Computed values

bismuth in P-3m1, spin polarisation off
functional: r2SCAN+D4
V/N: 36 Å³/atom
measured: Bi (R-3m): volume = 35.39 Å³/atom (diffraction)

collinsite (Ca2Mg(PO4)2·2H2O), electrons as charge carriers
functional: r2SCAN+SOC
Seebeck coefficient at 300 K and a carrier concentration of 1e+18 cm⁻³: -402 uV/K
Seebeck coefficient at 300 K and a carrier concentration of 1e+19 cm⁻³: -211 uV/K
Seebeck coefficient at 300 K and a carrier concentration of 1e+20 cm⁻³: -68 uV/K

NiCuIn3 in Imma
functional: DFT-r2SCAN
bare intraband plasma frequency ħω_p: 5.00 eV
unscreened plasma energy (minimum over polarisation directions): 3.84 eV
lowest volume plasmon energy Ep: 12.31 eV
plasmonic figure of merit −ε′/ε″ at 633 nm: 0.41
solar absorptivity of the opaque material: 34 %
luminous transmittance of a 10 nm thick film: 21 %

KPt(PO4)2 in P-3
functional: DFT-r2SCAN
binding energy per atom relative to free atoms (SOC included): 4.76 eV atom⁻¹

Sn6TiF16 in C2/c
functional: r2SCAN+rVV10 and r2SCAN
hole Fröhlich parameter αh: 9.42
⟨ħω_LO⟩: 37 meV

C20H13ClS in P-1
functional: DFT-HSE06
theoretical direct band gap: 2.36 eV
theoretical band gap with SOC: 2.34 eV

Zn15Ni2La2 in R-3m
functional: DFT-r2SCAN
ε2^inter(0.5 eV): 119
ε2^inter(0.75 eV): 76
ε2^inter(1 eV): 43
ε2^inter(1.25 eV): 34
ε2^inter(1.5 eV): 29
ε2^inter(2 eV): 25

Ca(AsF6)(BF4) in Pnma
functional: DFT-r2SCAN
Ca-site Vzz: 1.55 ×10²¹ V/m²
asymmetry parameter of the electric field gradient at Ca: 0.64
abs(CQ) for Ca: 1.53 MHz
highest Ca NQR frequency: 0.313 MHz
B-site Vzz: -0.063 ×10²¹ V/m²
asymmetry parameter of the electric field gradient at B: 0.48